First-principles data

- Cu1 Dy3 Se7 Sn1 in P6_3: r2SCAN maximum phonon frequency 265 cm⁻¹, maximum longitudinal phonon frequency at the Gamma point 265 cm⁻¹, average phonon wavenumber 130 cm⁻¹, Debye temp. (from avg. phonon frequency) 249 K, largest gap in the phonon spectrum 29 cm⁻¹, vibrational zero-point energy 24.1 meV atom⁻¹
- SrTeO3 in P21/c: r2SCAN maximum phonon frequency 795 cm⁻¹, maximum longitudinal phonon frequency at the Gamma point 795 cm⁻¹, average phonon wavenumber 296 cm⁻¹, Debye temp. (from avg. phonon frequency) 567 K, largest gap in the phonon spectrum 263 cm⁻¹, vibrational zero-point energy 55.0 meV atom⁻¹
- La2 O4 Si1 Te1 in Pbcm: r2SCAN maximum phonon frequency 953 cm⁻¹, maximum longitudinal phonon frequency at the Gamma point 947 cm⁻¹, average phonon wavenumber 340 cm⁻¹, Debye temp. (from avg. phonon frequency) 653 K, largest gap in the phonon spectrum 242 cm⁻¹, vibrational zero-point energy 63.3 meV atom⁻¹
- Co1 Ta2 in I4/mcm: r2SCAN maximum phonon frequency 329 cm⁻¹, average phonon wavenumber 157 cm⁻¹, Debye temp. (from avg. phonon frequency) 301 K, largest gap in the phonon spectrum 0 cm⁻¹, vibrational zero-point energy 29.2 meV atom⁻¹, specific heat at constant volume at 298 K 0.168 kJ/(kg K)
- YPd2O4 in I41/a: r2SCAN (remark: may be too low, without LO-TO splitting) maximum phonon frequency 614 cm⁻¹
- Cr2 O11 P3 in C2/c: r2SCAN+U (remark: may be too low, without LO-TO splitting) maximum phonon frequency 1143 cm⁻¹
- Br9 Rb3 Rh2 in P6_3/mmc: r2SCAN+rVV10 maximum phonon frequency 269 cm⁻¹, average phonon wavenumber 113 cm⁻¹, Debye temp. (from avg. phonon frequency) 217 K, largest gap in the phonon spectrum 44 cm⁻¹, vibrational zero-point energy 21.1 meV atom⁻¹, specific heat at constant volume at 298 K 0.286 kJ/(kg K)
- Al1 Fe3 Si2 in P4/mmm: r2SCAN maximum phonon frequency 447 cm⁻¹, average phonon wavenumber 303 cm⁻¹, Debye temp. (from avg. phonon frequency) 580 K, largest gap in the phonon spectrum 0 cm⁻¹, vibrational zero-point energy 56.3 meV atom⁻¹, specific heat at constant volume at 298 K 0.497 kJ/(kg K)
- Al5 Co2 in P6_3/mmc: r2SCAN maximum phonon frequency 475 cm⁻¹, average phonon wavenumber 268 cm⁻¹, Debye temp. (from avg. phonon frequency) 513 K, largest gap in the phonon spectrum 19 cm⁻¹, vibrational zero-point energy 49.8 meV atom⁻¹, specific heat at constant volume at 298 K 0.596 kJ/(kg K); vs measured: Debye temperature 601 K (single crystal, calorimetric, relaxation calorimetry)
- Ag1 S1 Sc1 Se2 Sr1 in Cmcm: r2SCAN maximum phonon frequency 318 cm⁻¹, maximum longitudinal phonon frequency at the Gamma point 309 cm⁻¹, average phonon wavenumber 140 cm⁻¹, Debye temp. (from avg. phonon frequency) 269 K, largest gap in the phonon spectrum 0 cm⁻¹, vibrational zero-point energy 26.1 meV atom⁻¹
- high-temperature Ba3Y(BO3)3: r2SCAN maximum phonon frequency 1326 cm⁻¹, maximum longitudinal phonon frequency at the Gamma point 1316 cm⁻¹, average phonon wavenumber 448 cm⁻¹, Debye temp. (from avg. phonon frequency) 859 K, largest gap in the phonon spectrum 253 cm⁻¹, vibrational zero-point energy 83.2 meV atom⁻¹
- KZn4(BO3)3 in P2/c: r2SCAN maximum phonon frequency 1451 cm⁻¹, maximum longitudinal phonon frequency at the Gamma point 1451 cm⁻¹, average phonon wavenumber 471 cm⁻¹, Debye temp. (from avg. phonon frequency) 905 K, largest gap in the phonon spectrum 187 cm⁻¹, vibrational zero-point energy 87.7 meV atom⁻¹